Compound & Space group & Method & Bulk modulus in HSE06 [GPa] & Shear modulus in HSE06 [GPa] & Young's modulus in HSE06 [GPa] & experimental value \\
\hline
o-HfO$_2$ & #29 & HSE06 & 222 & 120 & 305 & HfO2 (P21/c): shear modulus = 109.2 GPa (powder, sonic resonance at room temperature); HfO2 (PbCl2 type, Pnma): bulk modulus = 340 GPa; HfO2 (monoclinic, P21/c): Young's modulus = 246 GPa (ceramic, 298 K) \\